DFT results

r2SCAN meta-GGA gives Ni2In-type YbH2 a shear modulus of 41.1 GPa, a Young's modulus of 102 GPa, a Poisson ratio of 0.24, a density of 9.28 g/cm³, a hydrostatic bulk modulus of 63.2 GPa and a universal anisotropy index of 0.37. Experimentally, YbH2 (Pnma) has a bulk modulus of 40.2 GPa (powder, compression in methanol-ethanol). Experimentally, YbH2 (β) has a density of 8.02 g/cm³ (X-ray).

r2SCAN meta-GGA gives PtRhTi2 (P4/mmm, No. 123) a shear modulus of 83.6 GPa, a Young's modulus of 221 GPa, a Poisson ratio of 0.32, a density of 10.9 g/cm³, a hydrostatic bulk modulus of 207 GPa and a universal anisotropy index of 0.54.

r2SCAN meta-GGA gives KHoC2O6 (C2/c, No. 15) a shear modulus of 28.3 GPa, a Young's modulus of 74.3 GPa, a Poisson ratio of 0.31, a density of 4.19 g/cm³, a hydrostatic bulk modulus of 60.4 GPa and a universal anisotropy index of 4.2.

r2SCAN meta-GGA predicts that ZrAu3 (Pmmn) has a shear modulus of 48 GPa and a Young's modulus of 132 GPa.

r2SCAN meta-GGA gives SnCuPd6 (P4/mmm, No. 123) a shear modulus of 38.4 GPa, a Young's modulus of 107 GPa, a Poisson ratio of 0.40, a density of 11.3 g/cm³, a hydrostatic bulk modulus of 171 GPa and a universal anisotropy index of 3.2.

r2SCAN meta-GGA gives Pt2LaGeSi (P4/nmm, No. 129) a shear modulus of 47.1 GPa, a Young's modulus of 127 GPa, a Poisson ratio of 0.35, a density of 11.1 g/cm³, a hydrostatic bulk modulus of 144 GPa and a universal anisotropy index of 0.83.

r2SCAN meta-GGA predicts that CuSi31B16P16 (C2, No. 5) has a shear modulus of 87 GPa and a Young's modulus of 210 GPa.

r2SCAN meta-GGA gives RhIr3Si4 (Pm) a shear modulus of 110 GPa, a Young's modulus of 286 GPa, a Poisson ratio of 0.29, a density of 11.8 g/cm³, a hydrostatic bulk modulus of 221 GPa and a universal anisotropy index of 0.65.

r2SCAN meta-GGA gives CuPd6Hf (P4/mmm, No. 123) a shear modulus of 56.1 GPa, a Young's modulus of 153 GPa, a Poisson ratio of 0.36, a density of 12.2 g/cm³, a hydrostatic bulk modulus of 183 GPa and a universal anisotropy index of 2.2.

r2SCAN meta-GGA predicts that ZnSbF5 (C2/c, No. 15) has a shear modulus of 15.8 GPa, a Young's modulus of 42.0 GPa, a Poisson ratio of 0.33, a density of 4.58 g/cm³, a hydrostatic bulk modulus of 36.3 GPa and a universal anisotropy index of 11.

r2SCAN meta-GGA gives Ti3Sc4O12 (P-1, No. 2) a shear modulus of 84 GPa and a Young's modulus of 220 GPa.

r²SCAN+U gives NbCrBiO6 (Cmm2, No. 35) a shear modulus of 83.5 GPa, a Young's modulus of 218 GPa, a Poisson ratio of 0.30, a density of 6.81 g/cm³, a hydrostatic bulk modulus of 184 GPa and a universal anisotropy index of 2.0.

r²SCAN+rVV10 predicts that tolbachite (CuCl2) has a shear modulus of 12.5 GPa, a Young's modulus of 31.6 GPa, a Poisson ratio of 0.27, a density of 3.51 g/cm³, a hydrostatic bulk modulus of 17.8 GPa and a universal anisotropy index of 3.8. When CuCl2 (C2/m) is measured, the density is 3386 kg/m³ (298 K).

r2SCAN meta-GGA predicts that Co2NiAl4 (I4/mmm) has a shear modulus of 91 GPa and a Young's modulus of 226 GPa.

r²SCAN+rVV10 gives La3SnO (P-1) a shear modulus of 19.0 GPa, a Young's modulus of 50.0 GPa, a Poisson ratio of 0.31, a density of 6.26 g/cm³, a hydrostatic bulk modulus of 43.8 GPa and a universal anisotropy index of 1.4.

r2SCAN meta-GGA predicts that ZnPbP8 (P4/nmm) has a shear modulus of 27 GPa and a Young's modulus of 63 GPa.

r2SCAN meta-GGA predicts that Ag4Ba2SbAs3 (P-4m2, No. 115) has a shear modulus of 22.3 GPa, a Young's modulus of 59.8 GPa, a Poisson ratio of 0.34, a density of 7.18 g/cm³, a hydrostatic bulk modulus of 62.5 GPa and a universal anisotropy index of 0.11.

r2SCAN meta-GGA gives Pd3Ba2P3 (Immm, No. 71) a shear modulus of 40 GPa and a Young's modulus of 105 GPa.

r2SCAN meta-GGA gives V4CN (P21/c) a shear modulus of 149 GPa, a Young's modulus of 377 GPa, a Poisson ratio of 0.26, a density of 6.05 g/cm³, a hydrostatic bulk modulus of 265 GPa and a universal anisotropy index of 0.10.

r2SCAN meta-GGA gives Au3Ge (I4/mmm) a shear modulus of 10.1 GPa, a Young's modulus of 29.5 GPa, a Poisson ratio of 0.46, a density of 15.6 g/cm³, a hydrostatic bulk modulus of 126 GPa and a universal anisotropy index of 4.3.

r²SCAN+U predicts that Ni3O8 (R-3, No. 148) has a shear modulus of 75.0 GPa, a Young's modulus of 187 GPa, a Poisson ratio of 0.25, a density of 4.88 g/cm³, a hydrostatic bulk modulus of 123 GPa and a universal anisotropy index of 0.35.

r2SCAN meta-GGA gives Ga2Cu3Pd4 (P-3m1, No. 164) a shear modulus of 53.2 GPa, a Young's modulus of 144 GPa, a Poisson ratio of 0.36, a density of 10.3 g/cm³, a hydrostatic bulk modulus of 171 GPa and a universal anisotropy index of 2.8.

r2SCAN meta-GGA predicts that GaInPd (Pnma, No. 62) has a shear modulus of 28.9 GPa, a Young's modulus of 79.2 GPa, a Poisson ratio of 0.37, a density of 9.03 g/cm³, a hydrostatic bulk modulus of 103 GPa and a universal anisotropy index of 2.0.

r²SCAN+rVV10 predicts that NiBa2Ge (R3m, No. 160) has a shear modulus of 5.7 GPa, a Young's modulus of 15.6 GPa, a Poisson ratio of 0.35, a density of 4.78 g/cm³, a hydrostatic bulk modulus of 16.7 GPa and a universal anisotropy index of 12.

r2SCAN meta-GGA predicts that lacunar spinel Ti4GaS8 has a shear modulus of 38.5 GPa, a Young's modulus of 97.6 GPa, a Poisson ratio of 0.27, a density of 3.44 g/cm³, a hydrostatic bulk modulus of 69.8 GPa and a universal anisotropy index of 0.11.

r2SCAN meta-GGA predicts that Sc6CP2Se3 (C2/m, No. 12) has a shear modulus of 69.2 GPa, a Young's modulus of 168 GPa, a Poisson ratio of 0.21, a density of 4.33 g/cm³, a hydrostatic bulk modulus of 98.1 GPa and a universal anisotropy index of 0.18.

r2SCAN meta-GGA gives cubic double perovskite MoCrSr2O6 a shear modulus of 102 GPa and a Young's modulus of 259 GPa.

r²SCAN+rVV10 gives C16H22N10O10 (P-1, No. 2) a shear modulus of 6.6 GPa, a Young's modulus of 17.1 GPa, a Poisson ratio of 0.30, a density of 1.67 g/cm³, a hydrostatic bulk modulus of 12.9 GPa and a universal anisotropy index of 4.4.

r²SCAN+U predicts that CoCaTe2O8 (Cmmm, No. 65) has a shear modulus of 60.5 GPa, a Young's modulus of 158 GPa, a Poisson ratio of 0.31, a density of 5.44 g/cm³, a hydrostatic bulk modulus of 122 GPa and a universal anisotropy index of 4.1.

r2SCAN meta-GGA predicts that In2MgN2 (R-3m, No. 166) has a shear modulus of 63 GPa and a Young's modulus of 160 GPa.

r²SCAN+rVV10 predicts that LaKSiS4 (P21, No. 4) has a shear modulus of 14.4 GPa, a Young's modulus of 36.3 GPa, a Poisson ratio of 0.26, a density of 3.12 g/cm³, a hydrostatic bulk modulus of 24.4 GPa and a universal anisotropy index of 0.67. In experiments on LaKSiS4 (monoclinic), the density is 3.127 g/cm³ (single crystal, from X-ray cell).

r²SCAN+U predicts that CuCd3O4 (C2/m) has a shear modulus of 49 GPa and a Young's modulus of 131 GPa.